Simulation summary

Sr4Ca4CuCo7O24 (Cm) by r2SCAN+U -> energy above hull 117 meV/atom, states at Fermi level 0.17 per eV per atom, unenhanced Sommerfeld coefficient 16.4 mJ/(mol K²), density 5.21 g/cm³
orthorhombic SrSc$_{2}$S$_{4}$ (Pnma) by r2SCAN -> volume at 300 K 21.97 Å³/atom, density at 300 K 3.30 g/cm³, static bulk modulus 75 GPa, bulk modulus at 0 K 74 GPa, bulk modulus at 300 K 72 GPa, heat capacity at constant pressure at 300 K 161.7 J/(mol K); vs experiment: volume 21.44 Å³/atom (diffraction)
orthorhombic dipotassium tritelluride (K$_{2}$Te$_{3}$) (Pnma) by r2SCAN+rVV10 -> vibrational entropy (50 K) 52.5 J/(mol K), vibrational entropy (100 K) 117.0 J/(mol K), vibrational entropy (200 K) 196.5 J/(mol K), vibrational entropy (298 K) 244.5 J/(mol K), vibrational entropy (600 K) 331.0 J/(mol K), vibrational entropy (1000 K) 394.5 J/(mol K)
hexagonal ScAgIn (P$\bar{6}$2m) by r2SCAN -> energy above hull 9 meV/atom, cohesive energy 3.50 eV/atom, states at Fermi level 0.38 per eV per atom, unenhanced Sommerfeld coefficient 2.70 mJ/(mol K²), density 7.19 g/cm³
Cs3KHg2F9 (P-3m1) by r2SCAN -> energy above hull 8 meV/atom, cohesive energy 3.09 eV/atom, states at Fermi level 0.20 per eV per atom, unenhanced Sommerfeld coefficient 7.0 mJ/(mol K²), density 5.60 g/cm³, formation energy with spin-orbit coupling -2.311 eV/atom
orthorhombic YTiAg$_{4}$ (Cmmm) by PBEsol+DMFT -> electronic heat capacity coefficient γ 24.888 mJ/(mol K²)
monoclinic SbP$_{4}$O$_{12}$ (C2/c) by r2SCAN -> energy above hull 78 meV/atom, cohesive energy 4.95 eV/atom, states at Fermi level 0.15 per eV per atom, unenhanced Sommerfeld coefficient 5.9 mJ/(mol K²), density 3.20 g/cm³, formation energy with spin-orbit coupling -2.000 eV/atom
olivine-type Mg$_{2}$SiSe$_{4}$ by r2SCAN -> vibrational entropy (50 K) 23.8 J/(mol K), vibrational entropy (100 K) 75.6 J/(mol K), vibrational entropy (200 K) 162.4 J/(mol K), vibrational entropy (298 K) 224.0 J/(mol K), vibrational entropy (600 K) 340.2 J/(mol K), vibrational entropy (1000 K) 427.7 J/(mol K)
tetragonal Cr$_{2}$IrRh (P4/mmm) by PBEsol+DMFT -> electronic heat capacity coefficient γ 13.080 mJ/(mol K²)
orthorhombic K$_{2}$LiInAs$_{2}$ (Cmce) by r2SCAN+rVV10 -> isochoric heat capacity (50 K) 54.0 J/(mol K), isochoric heat capacity (100 K) 103.2 J/(mol K), isochoric heat capacity (200 K) 133.8 J/(mol K), isochoric heat capacity (298 K) 142.2 J/(mol K), isochoric heat capacity (600 K) 147.6 J/(mol K), isochoric heat capacity (1000 K) 148.8 J/(mol K)
hexagonal cadmium monoxide (CdO) (P6$_{3}$mc) by r2SCAN -> vibrational entropy (50 K) 9.8 J/(mol K), vibrational entropy (100 K) 22.6 J/(mol K), vibrational entropy (200 K) 43.2 J/(mol K), vibrational entropy (298 K) 59.0 J/(mol K), vibrational entropy (600 K) 91.0 J/(mol K), vibrational entropy (1000 K) 115.8 J/(mol K); vs experiment: CdO (Fm-3m): standard entropy 55 J/(mol K) (298 K)
tetragonal Ga$_{2}$TeS$_{2}$ (I4$_{1}$md) by first-order quasi-harmonic phonons in HSE06 (with r2SCAN's k-mesh correction) -> Reuss bulk modulus at 300 K by HSE06 27.4 GPa, mean linear thermal expansion from 300 to 1000 K by HSE06 9.7 10⁻⁶/K, mean linear thermal expansion at 300 K by HSE06 9.0 10⁻⁶/K, mean Grüneisen parameter at 300 K by HSE06 0.53, heat capacity at constant pressure at 300 K by HSE06 114.0 J/(mol K), thermal pressure coefficient at 300 K by HSE06 0.75 MPa/K
tetragonal Ba$_{2}$MgAg$_{4}$Al$_{3}$ (P$\bar{4}$m2) by r2SCAN -> energy above hull 73 meV/atom, cohesive energy 3.02 eV/atom, states at Fermi level 0.73 per eV per atom, unenhanced Sommerfeld coefficient 17.2 mJ/(mol K²), density 5.54 g/cm³
tetragonal ZrIn$_{2}$Al (I$\bar{4}$m2) by r2SCAN -> energy above hull 74 meV/atom, cohesive energy 3.85 eV/atom, states at Fermi level 0.33 per eV per atom, unenhanced Sommerfeld coefficient 3.08 mJ/(mol K²), density 6.95 g/cm³
Sc5Fe (C2/m) by PBEsol+DMFT -> electronic heat capacity coefficient γ 16.350 mJ/(mol K²)
Y2O2Te (Fddd) by r2SCAN -> isochoric heat capacity (50 K) 28.5 J/(mol K), isochoric heat capacity (100 K) 60.0 J/(mol K), isochoric heat capacity (200 K) 94.5 J/(mol K), isochoric heat capacity (298 K) 108.5 J/(mol K), isochoric heat capacity (600 K) 120.0 J/(mol K), isochoric heat capacity (1000 K) 123.0 J/(mol K)